Calculated properties

BEEF-vdW gives C15 Fe$_{2}$Zr [Fd$\bar{3}$m, No. 227] a m$_{spin}$(Zr) of 0.52 μ_B and a m$_{spin}$(Fe) of 2.10 μ_B. When it is measured, the ordered moment is -0.32 μB (single crystal, for Zr, 4.2 K, polarized and unpolarized neutron diffraction) and the ordered moment is 1.56 μB (MgCu2 type, for Fe).